Simulation summary

Calculations on AuCr2SbO4 in P3 with r2SCAN+U+rVV10 yield a volume of 13.5 A^3/atom.

Calculations on PdCo3 in Pmmn with PET-OMat-S (machine-learned potential) yield a volume of 12.1 A^3/atom.

Calculations on GaAg2MgBa in Imm2 with r2SCAN meta-GGA yield a volume of 24.9 A^3/atom.

With DFT (PBEsol), we obtain for SnPbK2GeTe4 in Cm a volume of 33.3 A^3/atom.

Calculations on Eu2GeSe4 in P21 with r2SCAN+rVV10 yield a volume of 27.2 A^3/atom. As measured, it has a volume of 28.02 Å³/atom (diffraction).

Calculations on NbAl3Li4O8 in P63/mmc with r2SCAN meta-GGA yield a volume of 8.4 A^3/atom.

Calculations on Sn3Ta5O15 in Cm with r2SCAN meta-GGA yield a volume of 14.0 A^3/atom.

With SevenNet-0 (machine-learned potential), we obtain for GaMn in Pm-3m a volume of 14.1 A^3/atom.

Calculations on BiCu2YO2Se2 in Cmm2 (under 10 GPa) with DFT (PBEsol) yield a volume of 14.9 A^3/atom.

With DFT (PBEsol), we obtain for monoclinic RuP4 a volume of 15.2 A^3/atom. In the lab, RuP4 (P-1) shows a volume of 15.44 Å³/atom (diffraction).

With r2SCAN+rVV10, we obtain for Be2KRbCl6 in C2/c a volume of 28.4 A^3/atom.

Calculations on CuZn2GaSe4 in I-4 with r2SCAN meta-GGA yield a volume of 22.2 A^3/atom.